DFT results

Within r²SCAN with HSE06 band edges, the point defect Zr(Y) in NaYRuH6 (space group F-43m) (in the growth that favours it most) is found to have a formation energy at the VBM for charge state +1 of -0.60 eV and a formation energy at the VBM for charge state 0 of 3.01 eV.
ScZrPdCu (space group F-43m) was studied in DFT-r2SCAN, where its formation energy from the elements equals -0.45 eV atom⁻¹.
Within r²SCAN+rVV10, CdGe3Zn2O6 (space group Cmm2) (remark: doubtful: two programs disagree under rev-vdW-DF2) is found to have a c of 4.132 Å.
Within TM, Mn substituting for Fe (site 2 of 2) in angelellite (Fe4As2O11) (space group P-1) (1 in 8) (remark: not the ground state; doubtful: it includes the strain energy of another functional's geometry) is found to have a ΔE_sub of -1.38 eV.
Within DFT-r2SCAN, MoNiPt2 (space group Pmmn) is found to have an electronic density of states at the Fermi level N(E_F) of 0.89 per eV per atom.
Cu2GaBSe4 (space group I-4) was studied in DFT-r2SCAN, where its magnetic moment per atom equals 0.00 Bohr magnetons per atom.
F on S's site in CuMg2InS4 (space group I-42m) was studied in r²SCAN with HSE06 band edges, where its unpaired-spin count for q = +1 equals 0.00, its unpaired-spin count for q = 0 equals 1 and its unpaired-spin count for q = -1 equals 0.00.
Within r²SCAN+rVV10 shifted to the HSE06 gap, C13H10CdFNO5 (space group P-1) is found to have a static index of refraction (electronic only) of 1.74, a high-frequency dielectric constant of 3.04, a 589 nm refractive index of 1.78, a Δn (long-wavelength limit) of 0.354, a Δn(589 nm) of 0.392 and an Abbe number (ν_d) of 24.
Within r²SCAN+rVV10, In7S10 (space group R32) is found to have an elastic constant C11 of 33.0 GPa, an elastic constant C12 of 10.3 GPa, an elastic constant C13 of 13.5 GPa, an elastic constant C33 of 57.4 GPa, an elastic constant C44 of 14.8 GPa and an elastic constant C14 of -1.9 GPa.
Within r²SCAN+rVV10, HfZrCoSi2 (space group C2/m) is found to have a formation energy from the elements of -0.89 eV atom⁻¹.
Within r²SCAN+rVV10 shifted to the HSE06 gap, calcium hydride iodide (CaHI) (space group P4/nmm) is found to have a direct absorption onset at α = 1 μm⁻¹ of 4.98 eV, a calculated E_onset − E_g of 0.85 eV, a direct absorption onset at α = 10 μm⁻¹ of 5.13 eV, an α at 589 nm (direct transitions only) of 0.00 per μm and an ideal solar cell efficiency for a 0.5 μm thick absorber with direct absorption only of 0.0 %.
CoAl3 (space group C2/m) was studied in DFT-r2SCAN, where its ε″ (interband, 3 eV) equals 23 and its ε″ (interband, 5 eV) equals 12.
selenium (Se) (space group C222_1) was studied in r²SCAN+SOC, where its electronic band gap at the r2SCAN+SOC level equals 1.41 eV. Measurements on Se (grey (trigonal), P3121) find a band gap of 1.8 eV.
Within DFT-r2SCAN, SrMgRhCu (space group R3m) is found to have a volume per atom of 22.6 A^3/atom.
Hf5O2N5 (space group Cm) was studied in DFT-r2SCAN, where its CIE 1976 lightness equals 52, its CIELAB red-green coordinate a* equals 4, its CIE b* equals 0.00 and its CIELAB chroma C* equals 4.
FeCrO4F (space group C2/c) was studied in r²SCAN+U, where its electric field gradient (EFG) V_zz at iron nuclei equals 1.80 ×10²¹ V/m², its Fe-site field-gradient asymmetry parameter equals 0.57, its electric field gradient (EFG) V_zz at chromium nuclei equals -1.43 ×10²¹ V/m², its Cr-site field-gradient asymmetry parameter equals 0.71, its absolute value of eQV_zz/h at the chromium nucleus equals 5.20 MHz and its highest Cr NQR frequency equals 2.81 MHz.
Ba4As2S (space group I-42d) was studied in r²SCAN and r²SCAN+rVV10 (remark: signs depend on the cell's orientation), where its Pockels coefficient r63 equals -1.64 pm/V and its Pockels coefficient r41 equals -1.63 pm/V.
BaCaTe2 (space group R3m) was studied in DFT-HSE06, where its calculated direct band gap equals 2.830 eV.
Within DFT-r2SCAN, Ba2Ag5Zn3 (space group P-4m2) is found to have an elastic constant C11 of 81.0 GPa, an elastic constant C12 of 24.1 GPa, an elastic constant C13 of 46.7 GPa, an elastic constant C33 of 71.4 GPa, an elastic constant C44 of 17.6 GPa and an elastic constant C66 of 5.8 GPa.
RhBi on CdS(000-1) was studied in DFT-r2SCAN, where its interfacial energy equals 0.51 J/m^2.
Within DFT-r2SCAN, TaW14Mo (space group Cmmm) is found to have an occupation n_5d per Ta atom of 4.0, a band center ε_5d − E_F of occupied Ta states of -2.83 eV, an occupation n_5d per W atom of 4.9, a band center ε_5d − E_F of occupied W states of -3.12 eV, an occupation n_4d per Mo atom of 5.2 and a band center ε_4d − E_F of occupied Mo states of -3.02 eV.
Hf6Rh5Ir (space group Immm) was studied in DFT-r2SCAN, where its ε″ (interband, 3 eV) equals 8.7 and its ε″ (interband, 5 eV) equals 13.
Within PET-OMat-S (machine-learned potential), PtAgCu2 (space group Cmmm) is found to have a polycrystalline shear modulus in the Voigt-Reuss-Hill approximation of 48.30 GPa, a modulus of elasticity (Hill average) of 131.1 GPa, a Poisson's ratio (Hill) of 0.357, an isotropic aggregate V_P of 4.146 km/s, a transverse elastic wave velocity in the polycrystal of 1.956 km/s and an elastic Debye temperature θ_D of 271.0 K.
Within DFT-PBEsol, Na2PbI4 (space group Cmmm) is found to have an elastic Debye temperature θ_D of 115.8 K.
Within OFR2, alpha-cadmium phosphide (space group P4_2/nmc) is found to have a volume per atom of 23.4 A^3/atom. When Cd3P2 (Pn-3m) is measured, the volume is 22.25 Å³/atom (diffraction).
C2O3F6 (space group P-1) was studied in r²SCAN+SOC, where its SOC-induced valence-band spin splitting equals 0.00 meV, its valence-band linear Rashba/Dresselhaus spin-splitting coefficient equals 0.00 eV Å, its spin-splitting energy ΔE (CB) equals 0.00 meV and its conduction-band spin-splitting coefficient α equals 0.00 eV Å.
Electron carriers in Ca2TiO4 (space group Fddd) was studied in r²SCAN+SOC, where its thermoelectric power (TEP) at 300 K with doping of 1e+18 per cubic centimetre equals -446 μV K⁻¹, its thermoelectric power (TEP) at 300 K with doping of 1e+19 per cubic centimetre equals -253 μV K⁻¹, its thermoelectric power (TEP) at 300 K with doping of 1e+20 per cubic centimetre equals -93 μV K⁻¹ and its thermoelectric power (TEP) at 300 K with doping of 1e+21 per cubic centimetre equals -24 μV K⁻¹.
Sc2SnSe2S2 (space group Cm) was studied in AM05, where its calculated electronic band gap equals 0.19 eV.
Within r²SCAN+SOC, holes in scheelite-type SrMoO4 (space group I41/a) is found to have a thermoelectric power (TEP) at 600 K with doping of 1e+18 per cubic centimetre of 817 μV K⁻¹, a thermoelectric power (TEP) at 600 K with doping of 1e+19 per cubic centimetre of 619 μV K⁻¹, a thermoelectric power (TEP) at 600 K with doping of 1e+20 per cubic centimetre of 421 μV K⁻¹ and a thermoelectric power (TEP) at 600 K with doping of 1e+21 per cubic centimetre of 226 μV K⁻¹.
Within DFT-HSE06, CsLaCdTe3 (space group Cmcm) (+1.5% uniaxial strain along [100]) is found to have a calculated electronic band gap of 2.51 eV.
Within DFT-r2SCAN, IrCu3 (space group P6_3/mcm) is found to have a volume per atom of 12.4 A^3/atom.
GeVTe4 (space group Cmc2_1) was studied in r²SCAN+rVV10, where its occupation n_4s per Ge atom equals 1.6, its normalized first moment of the occupied Ge 4s projected density of states about the VBM equals -8.23 eV, its occupation n_4p per Ge atom equals 2.5, its occupation n_3d per V atom equals 3.9, its normalized first moment of the occupied V 3d projected density of states about the VBM equals -1.48 eV and its occupation n_5s per Te atom equals 1.8.